{"formula": "BeO (beryllia)", "sg": "Pbam", "xc": "DFT (r2SCAN)", "rigidity modulus [GPa]": 155, "Young's modulus [GPa]": 376, "measured": "BeO (P63mc): Young's modulus 345 GPa (ceramic, 99.5% pure); BeO (bromellite, P63mc): shear modulus 162 GPa (isotropic average)"}
{"formula": "double perovskite cesium silver indium bromide", "case": "at the lattice parameters of Cs2AgBiBr6", "xc": "DFT (r2SCAN)", "compression modulus [GPa]": 17}
{"formula": "bcc iron", "sg": "Im-3m", "xc": "DFT-PBE", "magnetic moment [μB/atom]": 2.2, "measured": "saturation moment per atom 2.22 μB (bulk)"}
{"formula": "SnPt4PdP(112)", "sg": "P4/mmm", "xc": "DFT (r2SCAN)", "vacuum work function [eV]": 5.0}
{"formula": "FeCrKP2", "sg": "P4/nmm", "xc": "DFT (r2SCAN)", "magnetic moment [μB/atom]": 0.0}
{"formula": "U2Sc7S10", "sg": "Pm", "case": "metal: Li", "xc": "r²SCAN+rVV10", "reduction potential vs. Li [V]": 0.98, "Q_red (first step, Li uptake) [mAh/g]": 24}
{"formula": "InVO4 (indium vanadate)", "sg": "I4_1/a", "case": "at the lattice parameters of LuVO4", "xc": "DFT-PBEsol", "low-frequency dielectric constant": 23}
{"formula": "rock-salt SrS", "sg": "Fm-3m", "case": "-0.5% uniaxial strain along [001]", "xc": "optB86b-vdW", "remark": "doubtful", "effective mass of electrons [mₑ]": 0.41}
{"formula": "NaLi2PdAu2", "sg": "P4/mmm", "xc": "DFT (r2SCAN)", "average volume per atom [Å³ per atom]": 16}
{"formula": "wurtzite aluminum nitride", "sg": "P6_3mc", "xc": "derived from r²SCAN and from the RPA on formation and cohesion (on PBE's orbitals)", "RPA correction to the formation energy [eV per atom]": 0.08}
{"formula": "BiAgSeTe", "sg": "R3m", "xc": "rSCAN", "remark": "doubtful: the k-points may have missed a band edge, or a crossing of bands", "effective mass of electrons [mₑ]": 0.34}
{"formula": "Lu2GeTe4", "sg": "Fd-3m", "xc": "r²SCAN+rVV10", "average volume per atom [Å³ per atom]": 34}
{"formula": "Nb5Sr2O9", "sg": "P4/mmm", "xc": "DFT (r2SCAN)", "calculated density [g cm⁻³]": 6.28, "energy relative to competing phases [meV atom⁻¹]": 17, "cohesive energy E_c [eV per atom]": 6.62, "electronic DOS g(E_F) [per eV per atom]": 0.15}
{"formula": "CdHg2Mg3", "sg": "Pmma", "xc": "DFT (r2SCAN)", "calculated density [g cm⁻³]": 7.85, "cohesive energy E_c [eV per atom]": 1.37, "electronic DOS g(E_F) [per eV per atom]": 0.314}
{"formula": "CdBaCs2F6", "sg": "Fm-3m", "case": "spin-restricted", "xc": "DFT (r2SCAN)", "rigidity modulus [GPa]": 15, "Young's modulus [GPa]": 41}
{"formula": "CaZn2P2", "sg": "P-3m1", "xc": "revTPSS", "effective mass of electrons [mₑ]": 0.32}
{"formula": "FeMgS2", "sg": "R-3m", "xc": "DFT (r2SCAN)", "compression modulus [GPa]": 86}
{"formula": "InAgP2Se6", "sg": "P-31c", "xc": "r²SCAN+rVV10", "formation energy from the elements [eV per atom]": -0.3}
{"formula": "Cu2InSb", "sg": "P-6m2", "xc": "DFT-PBEsol", "unit-cell parameter a [Å]": 4.116, "c-axis lattice parameter [Å]": 4.990, "calculated density [g cm⁻³]": 8.250, "average nearest-neighbor distance [Å]": 2.579}
{"formula": "Te4O9", "sg": "R-3", "xc": "r²SCAN+rVV10", "magnetic moment [μB/atom]": 0.0}
{"formula": "HfSiTe4", "sg": "Cmc2_1", "xc": "r²SCAN+rVV10", "average volume per atom [Å³ per atom]": 29}
{"formula": "BiXeBr3", "sg": "I4_132", "xc": "r²SCAN+rVV10", "calculated density [g cm⁻³]": 4.90, "energy relative to competing phases [meV atom⁻¹]": 2, "cohesive energy E_c [eV per atom]": 2.08}
{"formula": "AlMoSi", "sg": "Fdd2", "xc": "DFT-PBEsol", "PBEsol orientation-averaged coefficient of linear thermal expansion α at 300 K in the full quasiharmonic approximation [×10⁻⁶ K⁻¹]": 7.5, "proportion of the expansion from γ > 0 modes offset by γ < 0 modes at 300 K in PBEsol [%]": 0.0, "measured": "AlMoSi (TaSi2 type, P6222): linear thermal expansion coefficient 8.9 10⁻⁶/K (along a, mean up to 800 C, X-ray lattice parameters)"}
{"formula": "ReO3-type uranium(VI) oxide(100)", "xc": "HSE06, with the vacuum from r²SCAN+rVV10", "surface ionization energy (HSE06) [eV]": 7.93, "HSE06 electron affinity of the most stable surface [eV]": 4.68}
{"formula": "B2 RuAl", "sg": "Pm-3m", "case": "at 5 GPa", "xc": "PET-OMAD-S (machine-learned potential)", "remark": "without LO-TO splitting", "highest Γ-point phonon frequency [cm⁻¹]": 332}
{"formula": "PtK4O2", "sg": "R-3m", "xc": "hybrid DFT (HSE06)", "calculated min. direct gap [eV]": 2.34, "calculated density [g cm⁻³]": 4.22}
{"formula": "3C-SiC", "sg": "F-43m", "case": "(110) surface, 7.7 Å film, hydrogen-capped", "xc": "HSE06@PBE", "surface electron affinity [eV]": 2.7}
{"formula": "NiCoCaAs2(100)", "sg": "I-4m2", "case": "8.0 Å thick layer", "xc": "PET-OMat-S (machine-learned potential)", "surface energy per unit area [J/m2]": 0.8}
{"formula": "rock-salt BaS", "sg": "Fm-3m", "xc": "r²SCANh", "average volume per atom [Å³ per atom]": 33, "measured": "volume 32.58 Å³/atom (diffraction)"}
{"formula": "Hf4N3", "sg": "R-3m", "xc": "DFT-PBEsol", "ρ_el-ph (T = 300 K, lowest-resistivity direction) [micro-ohm cm]": 30.04, "resistivity anisotropy ρ_max/ρ_min": 1.52, "resistivity due to phonon scattering at 77 K, calculated with Ziman's formula [micro-ohm cm]": 4.75, "phonon-limited (1/ρ)(dρ/dT) at T = 300 K [% per K]": 0.42, "Drude scattering time τ at 300 K [fs]": 8.2, "PBEsol plasma energy [eV]": 3.91}
{"formula": "NbLuSr2O6", "sg": "Fm-3m", "xc": "hybrid DFT (HSE06)", "calculated energy gap [eV]": 4.5}
{"formula": "Ti2GeC MAX phase", "sg": "P6_3/mmc", "xc": "DFT (r2SCAN)", "calculated density [g cm⁻³]": 5.63, "energy relative to competing phases [meV atom⁻¹]": -3, "cohesive energy E_c [eV per atom]": 6.10, "electronic DOS g(E_F) [per eV per atom]": 0.43, "measured": "density 5.68 g/cm³ (theoretical density from lattice parameters)"}